{"compound": "SnC2O4", "space_group": "C2/c", "system": "valence-band holes", "method": "HSE06 with spin–orbit coupling", "Seebeck coefficient at 900 K (doping 1e+18 per cm³) [μV/K]": 817, "Seebeck coefficient at 900 K (doping 1e+19 per cm³) [μV/K]": 619, "Seebeck coefficient at 900 K (doping 1e+20 per cm³) [μV/K]": 420, "Seebeck coefficient at 900 K (doping 1e+21 per cm³) [μV/K]": 218}
{"compound": "V2O3", "space_group": "Iba2", "system": "(110) face, outermost layer V, subsurface 3 O, from the bulk band edges", "method": "HSE06", "surface electron affinity [eV]": 2.9}
{"compound": "V3Mo3C5", "space_group": "Cm", "system": "spin-orbit: if heavy", "method": "linear response in r2SCAN", "electron-phonon coupling λ": 0.50}
{"compound": "DyNiSb", "space_group": "F-43m", "method": "LDA", "formation energy [eV per atom]": -1.0}
{"compound": "SbS", "space_group": "P-3m1", "method": "r2SCAN+rVV10", "bulk modulus [GPa]": 34}
{"compound": "Ga4SiO8", "space_group": "C2/m", "system": "Al incorporated on the Si sublattice (Al_Si)", "method": "r2SCAN with HSE06 band edges", "remark": "further charges may be stable", "unpaired electrons (charge 0)": 1, "unpaired electrons (charge -1)": 0.00}
{"compound": "MgNiTiO(PO4)2", "space_group": "Pnma", "method": "r2SCAN+U", "energy above hull [meV/atom]": 37, "density [g/cm³]": 3.44}
{"compound": "Rb2Te5", "space_group": "C2/m", "method": "HSE06 with spin–orbit coupling", "undoped Seebeck coefficient (600 K) [μV/K]": -261, "undoped Seebeck coefficient (900 K) [μV/K]": -232}
{"compound": "BeZn3S4", "space_group": "P-43m", "method": "LDA", "hole mass (harmonic mean over directions) [m_e]": 0.444}
{"compound": "AgSn2Te4", "space_group": "R-3m", "method": "r2SCAN+rVV10", "reflectance (450 nm) [%]": 44, "reflectance (550 nm) [%]": 38, "reflectance (633 nm) [%]": 42, "reflectance (650 nm) [%]": 43}
{"compound": "BaLa2O4", "space_group": "Cmcm", "method": "r2SCAN", "electron Frohlich coupling": 2.94, "electron polaron binding [meV]": 169, "electron polaron mass [m_e]": 1.4, "hole Frohlich coupling": 5.45, "hole polaron binding [meV]": 338, "mean longitudinal polar phonon [meV]": 55}
{"compound": "Pb2O3", "space_group": "R-3", "system": "Cl incorporated on the O sublattice (Cl_O)", "method": "r2SCAN+rVV10 with HSE06 band edges", "remark": "further charges may be stable", "transition level above valence band (+1/-1) [eV]": 1.55, "transition level below conduction band (+1/-1) [eV]": 0.73}
{"compound": "Y2In", "space_group": "P63/mmc", "method": "r2SCAN+rVV10", "largest atomic moment [μB]": 0.34, "magnetisation [T]": 0.12, "size of the spin polarisation at Fermi level [%]": 76, "lead of parallel spins over the best other order [meV per magnetic atom]": 10}
{"compound": "K2Cd(SeCN)4·2H2O", "space_group": "C2/c", "method": "r2SCAN+rVV10", "mean Bader charge (Se) [e]": -0.01}
{"compound": "Sc2WOs3", "space_group": "P63/mmc", "method": "r2SCAN with the coupling to phonons", "Sommerfeld coefficient γ in r2SCAN [mJ/(mol K²)]": 22.49}
{"compound": "MgHfAl", "space_group": "Pmmn", "method": "r2SCAN", "magnetic moment [μB per atom]": 0.0}
{"compound": "VOF", "space_group": "P2/m", "method": "r2SCAN+U", "electron effective mass [electron masses]": 2.60}
{"compound": "RbC4O2N2H3S", "space_group": "C2/m", "method": "r2SCAN", "bulk over shear modulus": 2.67, "longitudinal sound speed [km/s]": 3.50, "transverse sound speed [km/s]": 1.75, "mean sound speed [km/s]": 1.96, "Debye temperature [K]": 249, "minimum lattice thermal conductivity [W/(m K)]": 0.71}
{"compound": "MnFeCoGe", "space_group": "F-43m", "method": "r2SCAN", "magnetic moment [μB per atom]": 1.8, "measured": "saturation moment per atom 1.02 μB (polycrystal, 5 K, saturation magnetisation)"}
{"compound": "ErAgS2", "space_group": "I41md", "method": "r2SCAN with spin–orbit coupling", "undoped conductivity over relaxation time (900 K) [×10¹⁸ per Ω m s]": 0.0024}
{"compound": "C12H12CuN2O2S", "space_group": "P-1", "method": "r2SCAN+rVV10", "energy above hull [meV/atom]": 250, "cohesive energy [eV/atom]": 4.87, "density [g/cm³]": 1.69}
{"compound": "YRuIrSi2", "space_group": "I-4m2", "method": "r2SCAN", "density of states within about 0.2 eV of the Fermi level [states/eV per atom]": 0.303, "Drude plasma energy (mean over directions) [eV]": 4.985, "Drude plasma energy (in the basal plane) [eV]": 4.282, "Drude plasma energy (along c) [eV]": 6.156, "resistivity times mean free path, ρλ (mean over directions) [10⁻¹⁶ Ω m²]": 14.36, "resistivity times mean free path, ρλ (in the basal plane) [10⁻¹⁶ Ω m²]": 19.22}
{"compound": "CaIr2Si2", "space_group": "I4/mmm", "method": "PBEsol with spin–orbit coupling", "superconducting temperature at other mu star (0.10) [K]": 0.00, "superconducting temperature at other mu star (0.16) [K]": 0.00}
{"compound": "Fr3PdF5", "space_group": "P4/mbm", "method": "r2SCAN shifted to the HSE06 gap", "refractive index at long wavelengths": 1.60, "electronic permittivity": 2.57, "refractive index at 589 nm": 1.62, "birefringence at long wavelengths": 0.013, "birefringence at 589 nm": 0.014, "Abbe number": 60}
{"compound": "Tm3Ni6Si2", "space_group": "Im-3m", "method": "r2SCAN", "elastic constant (C11) [GPa]": 220, "elastic constant (C12) [GPa]": 96.2, "elastic constant (C44) [GPa]": 95.7}
{"compound": "TlS3Cl", "space_group": "P-1", "method": "HSE06", "theoretical least direct gap [eV]": 3.03, "theoretical band gap with spin-orbit coupling [eV]": 2.86, "theoretical least direct gap with spin-orbit coupling [eV]": 2.98}
{"compound": "Ba2Ge3", "space_group": "Imm2", "method": "r2SCAN", "mean Bader basin volume (Ba) [Å³]": 30.3, "mean Bader basin volume (Ge) [Å³]": 33.3}
{"compound": "PtAgBi6", "space_group": "R-3", "method": "PET-MAD-S 1.6 (machine-learned potential)", "remark": "doubtful: it relaxed to a cell whose proportions differ from the given one's by over 8%", "volume [Å³ per atom]": 29}
{"compound": "VCoGe", "space_group": "P63/mmc", "method": "r2SCAN", "lattice constant a [Å]": 4.086, "lattice constant c [Å]": 5.078, "density [g/cm³]": 8.256, "mean distance to the nearest neighbour [Å]": 2.419, "shortest distance from Ge to its first shell of neighbours [Å]": 2.359, "longest distance from Ge to its first shell of neighbours [Å]": 2.679}
{"compound": "LuO(NO3)", "space_group": "I-4", "method": "r2SCANh", "remark": "without LO-TO splitting", "highest zone-center phonon [cm⁻¹]": 1563}
{"compound": "ScTcGa", "space_group": "Imma", "method": "r2SCAN", "magnetic moment [μB per atom]": 0.0}
{"compound": "Zr2Au2GaAl", "space_group": "P-6m2", "method": "r2SCAN", "theoretical band gap [eV]": 0.0}